{"formula": "trigonal V3GaCN", "sg": "P-3m1, #164", "xc": "r2SCAN", "fractional change in magnetic moment per fractional change in volume": 4.17, "bulk modulus under hydrostatic loading [GPa]": 187}
{"formula": "orthorhombic TiRh2Sn2", "sg": "Pmmn, #59", "xc": "r2SCAN", "fractional change in magnetic moment per fractional change in volume": 1.32, "bulk modulus under hydrostatic loading [GPa]": 145}
{"formula": "monoclinic Ti5Al2", "sg": "C2/m, #12", "xc": "r2SCAN", "fractional change in magnetic moment per fractional change in volume": 3.66, "bulk modulus under hydrostatic loading [GPa]": 111}
{"formula": "orthorhombic V3Cr3Mn2", "sg": "Pmmm, #47", "xc": "r2SCAN", "fractional change in magnetic moment per fractional change in volume": 2.21, "bulk modulus under hydrostatic loading [GPa]": 103}
{"formula": "orthorhombic NbFeRhPt", "sg": "Pmmm, #47", "xc": "r2SCAN", "fractional change in magnetic moment per fractional change in volume": 1.23, "bulk modulus under hydrostatic loading [GPa]": 230}
{"formula": "cubic V6AuAl", "sg": "Pm-3, #200", "xc": "r2SCAN", "fractional change in magnetic moment per fractional change in volume": 4.45, "bulk modulus under hydrostatic loading [GPa]": 140}
{"formula": "Ti3Co2Ga3", "sg": "P-62m", "xc": "r2SCAN", "fractional change in magnetic moment per fractional change in volume": 3.22, "bulk modulus under hydrostatic loading [GPa]": 143}
{"formula": "Ba6PtAg", "sg": "P-31c", "xc": "r2SCAN", "fractional change in magnetic moment per fractional change in volume": -0.12, "bulk modulus under hydrostatic loading [GPa]": 12.5}
{"formula": "TbFeC2", "sg": "Amm2", "xc": "r2SCAN", "remark": "4f moments left out", "fractional change in magnetic moment per fractional change in volume": 1.37, "bulk modulus under hydrostatic loading [GPa]": 149}
{"formula": "monoclinic NiPt3", "sg": "C2/m, #12", "xc": "r2SCAN", "fractional change in magnetic moment per fractional change in volume": 0.57, "bulk modulus under hydrostatic loading [GPa]": 242}
{"formula": "hexagonal Co6RhIr", "sg": "P-6m2, #187", "xc": "r2SCAN", "fractional change in magnetic moment per fractional change in volume": 0.58, "bulk modulus under hydrostatic loading [GPa]": 238}
{"formula": "hexagonal Sc2MgC", "sg": "P6_3/mmc, #194", "xc": "r2SCAN", "fractional change in magnetic moment per fractional change in volume": 0.25, "bulk modulus under hydrostatic loading [GPa]": 66.1}
{"formula": "hexagonal Mn3Cu4Ge2", "sg": "P-62m, #189", "xc": "r2SCAN", "fractional change in magnetic moment per fractional change in volume": 0.57, "bulk modulus under hydrostatic loading [GPa]": 113}
{"formula": "cubic Y4MnGa12", "sg": "Im-3m, #229", "xc": "r2SCAN", "fractional change in magnetic moment per fractional change in volume": 1.17, "bulk modulus under hydrostatic loading [GPa]": 79.9}
{"formula": "Ta6WFe5", "sg": "Cmmm", "xc": "r2SCAN", "fractional change in magnetic moment per fractional change in volume": 3.65, "bulk modulus under hydrostatic loading [GPa]": 204}
{"formula": "orthorhombic Y2FeRhGa4", "sg": "Amm2, #38", "xc": "r2SCAN", "fractional change in magnetic moment per fractional change in volume": 0.63, "bulk modulus under hydrostatic loading [GPa]": 100}
{"formula": "tetragonal Y3Ge2", "sg": "P4/mbm, #127", "xc": "r2SCAN", "fractional change in magnetic moment per fractional change in volume": 0.03, "bulk modulus under hydrostatic loading [GPa]": 75.6}
{"formula": "Sr2CrReO6", "sg": "Fm-3m", "xc": "r²SCAN+U", "fractional change in magnetic moment per fractional change in volume": 0.46, "bulk modulus under hydrostatic loading [GPa]": 186, "expt.": "bulk modulus = 170 GPa (powder, 295 K, energy-dispersive synchrotron XRD in a diamond anvil cell)"}
{"formula": "tetragonal Ti2CuSb3", "sg": "P-4m2, #115", "xc": "r2SCAN", "fractional change in magnetic moment per fractional change in volume": 1.22, "bulk modulus under hydrostatic loading [GPa]": 100}
{"formula": "Sr2CuOsO6", "sg": "I4/m", "xc": "r2SCAN", "fractional change in magnetic moment per fractional change in volume": -0.05, "bulk modulus under hydrostatic loading [GPa]": 135}
{"formula": "triclinic GdNb2O6", "sg": "P-1, #2", "xc": "r2SCAN", "fractional change in magnetic moment per fractional change in volume": 0.04, "bulk modulus under hydrostatic loading [GPa]": 123}
{"formula": "tetragonal Sr2Zr2Sb2OF2", "sg": "I4/mmm, #139", "xc": "r2SCAN", "fractional change in magnetic moment per fractional change in volume": 2.06, "bulk modulus under hydrostatic loading [GPa]": 61.3}
{"formula": "cubic Co25Al4", "sg": "I-43m, #217", "xc": "r2SCAN", "fractional change in magnetic moment per fractional change in volume": 0.69}
{"formula": "FeRu3Ga2", "sg": "P4/mmm", "xc": "r2SCAN", "fractional change in magnetic moment per fractional change in volume": 1.14, "bulk modulus under hydrostatic loading [GPa]": 229}
{"formula": "perovskite-type TmRh3B", "xc": "r2SCAN", "remark": "4f moments left out", "fractional change in magnetic moment per fractional change in volume": 7.06, "bulk modulus under hydrostatic loading [GPa]": 203}
{"formula": "tetragonal VPd5Al", "sg": "P4/mmm, #123", "xc": "r2SCAN", "fractional change in magnetic moment per fractional change in volume": 2.09, "bulk modulus under hydrostatic loading [GPa]": 163}
{"formula": "hexagonal La10In3Te3", "sg": "P-62m, #189", "xc": "r2SCAN", "fractional change in magnetic moment per fractional change in volume": 1.23, "bulk modulus under hydrostatic loading [GPa]": 47.2}
{"formula": "Ba5Ni", "sg": "Cm", "xc": "r2SCAN", "fractional change in magnetic moment per fractional change in volume": 0.13, "bulk modulus under hydrostatic loading [GPa]": 10.6}
{"formula": "tetragonal RhSnIrO6", "sg": "P4_2nm, #102", "xc": "r2SCAN", "fractional change in magnetic moment per fractional change in volume": 1.09, "bulk modulus under hydrostatic loading [GPa]": 240}
{"formula": "tetragonal FeGe2", "sg": "P4_2/mnm, #136", "xc": "r2SCAN", "fractional change in magnetic moment per fractional change in volume": 9.15, "bulk modulus under hydrostatic loading [GPa]": 98.7}
{"formula": "trigonal Ba3Fe2ScO9", "sg": "P-3m1, #164", "xc": "r²SCAN+U", "fractional change in magnetic moment per fractional change in volume": 0.70, "bulk modulus under hydrostatic loading [GPa]": 135}
{"formula": "tetragonal Pr5Tl3", "sg": "I4/mcm, #140", "xc": "r2SCAN", "remark": "4f moments left out", "fractional change in magnetic moment per fractional change in volume": 5.70, "bulk modulus under hydrostatic loading [GPa]": 45.3}